Calculations on MgGa2SnN4 [I-42m, no. 121] with r2SCAN meta-GGA yield a crystal density of 5.58 g/cm3, an energy relative to competing phases of 43 meV atom⁻¹ and a cohesive energy of the solid of 4.24 eV/atom.
With r2SCAN meta-GGA, we obtain for TaMnRu2 [P4/mmm, no. 123] an unscreened free-carrier plasma energy ħω_p of 4.19 eV, a minimum Drude plasma frequency over polarization directions of 4.13 eV, a lowest plasmon energy of 16.28 eV, a percentage of solar radiation absorbed by an opaque slab of 44 %, a T_lum (film thickness 10 nm) of 13 % and a spectral extent of optical hyperbolicity of 0.00 eV.
With r2SCAN meta-GGA, we obtain for Li2HfN2 [P-3m1, no. 164] a G of 129 GPa and a Young's modulus (Y) of 298 GPa.
Calculations on ScGaAlN3 [Imm2, no. 44] with r2SCAN meta-GGA yield a lowest zone-center optical phonon frequency (negative if imaginary) of 135.3 cm^-1.
Calculations on YScTeSe [R3m, no. 160] with r2SCAN meta-GGA yield an electronic density of states at the Fermi level N(EF) of 0.13 per eV per atom.
With an estimate of Ce³⁺'s light (r2SCAN+U ΔSCF and a learned potential's force constants, scaled to measurement), we obtain for Cs3Sr2H7 [I4/mmm, no. 139] an estimated photon energy of 5d → 4f emission from trivalent cerium of 2.10 eV.
With r2SCAN with HSE06 band edges, we obtain for Ag vacancy in AgGaSiS4 [I-4] (in the growth that favours it most) (remark: further charges may be stable) a formation energy at the VBM for charge state +1 of 1.41 eV, a formation energy at the VBM for charge state 0 of 1.25 eV and a formation energy at the VBM for charge state -1 of 1.54 eV.
With DFT (PBEsol), we obtain for HfMoS3Te [P3m1, no. 156] (remark: doubtful: it includes the strain energy of another functional's geometry) a formation enthalpy of -1.02 eV/atom.
Calculations on HfAuGa [F-43m, no. 216] with DFT (PBEsol) yield a direction-averaged hole mass mh (harmonic mean) of 0.737 mₑ, a GH of 56.10 GPa, a VRH-averaged elastic modulus E of 148.2 GPa, a C11 of 187.8 GPa, a C12 of 113.0 GPa and a C44 of 73.67 GPa.
With HSE03, we obtain for V6Mo3Ti2Cr [Immm] a theoretical electronic band gap of 0.00 eV.
Calculations on La3As2S [Immm, no. 71] with DFT (PBEsol) yield a lowest zone-center optical phonon frequency (negative if imaginary) of 90.72 cm^-1.
Calculations on BeCdGe2P4 [I-4, no. 82] with AMSET without the carriers' screening of phonons (r2SCAN's bands fitted to HSE06's, with spin-orbit coupling) yield a μh (AMSET, 600 K) of 120 cm² V⁻¹ s⁻¹, a peak thermoelectric power factor (PF) for holes calculated with AMSET at 600 K of 43.1 μW/(cm K²), a p-type Seebeck coefficient S (10¹⁹ cm⁻³, 600 K, AMSET) of 393 μV K⁻¹, a ZT_max (p-type, T = 600 K, κph assumed) of 1.21, an AMSET-calculated p-type mobility at 600 K along the axis with the second-highest mobility of 125 cm² V⁻¹ s⁻¹ and a polar optical phonon scattering rate of holes in the pure crystal at 600 K of 26.9 per ps.
Calculations on beta-GaSe (0001) (top layer Se, then Ga) with r2SCAN+rVV10 yield a surface energy per unit area of 0.13 J m⁻².
With HSE06 hybrid DFT, we obtain for C4H4CuO6 [P21212, no. 18] a maximum magnitude of the atomic-sphere moment μ(Cu) of 0.78 μ_B.
With DFT-LDA, we obtain for rutile GeO2 [P42/mnm, no. 136] (+2% uniaxial strain along [001], other dimensions held) a theoretical minimum direct energy gap of 1.033 eV. When unstrained GeO2 (rutile, P42/mnm) is measured, the band gap is 4.68 eV (10 K, optical absorption).
With DFT (PBEsol), we obtain for Ba5Se4Te [I4/m] a theoretical minimum direct energy gap of 1.794 eV.
With r2SCAN meta-GGA, we obtain for Cu2SiS3 [Cmc21, no. 36] a distance from Si to its farthest first-shell neighbor of 2.248 Å.
Calculations on a C–vacancy defect pair (C_N–V_B) in BN [F-43m, no. 216] with HSE06 hybrid DFT (remark: C_N–v_B(-3) may not be converged; C_N–v_B can rearrange into a lower defect) yield a μ_spin(q = -3) of 1 μ_B.
Calculations on CsBiSnTe3 [P21/m, no. 11] with r2SCAN+rVV10 yield an absolute value of the nuclear quadrupole coupling constant of bismuth of 27.6 MHz, a Bi NQR frequency ν_NQR (highest line) of 4.58 MHz, a tin electric field gradient (Vzz) of -11.1 ×10²¹ V/m² and a (Vxx − Vyy)/Vzz at the Sn site of 0.16.
With r2SCAN+rVV10, we obtain for Sr4P [Pm-3m, no. 221] a real part of the relative permittivity at 633 nm of 1.6 and an optical dielectric constant (imaginary part, 633 nm) of 5.9.
Calculations on Al substituting for B in BaAg2BSe4 [I-42m] (1 in 4) with r2SCAN meta-GGA yield a density of states N(E) averaged over approximately EF ± 0.4 eV of 0.339 states/eV per atom.
With r2SCAN meta-GGA, we obtain for CoNi4Zn5 [P4/mmm, no. 123] an absorption cross section per unit volume of a small sphere in water from 400 to 700 nm of 23 μm²/μm³ and an absorption cross section per unit volume of a small sphere in water from 700 to 1350 nm of 5.1 μm²/μm³.
Calculations on CsCaScBr6 [P312, no. 149] with r2SCAN+rVV10 yield a formation enthalpy of -2.09 eV/atom.
Calculations on V2Ir3Zn [P4/mmm, no. 123] with PBEsol+DMFT yield a largest local d moment surviving at long times in the paramagnet of 0.331 μ_B, a maximum short-time (τ = 0) d-shell moment of 1.838 μ_B and a m*/m_band of 1.263.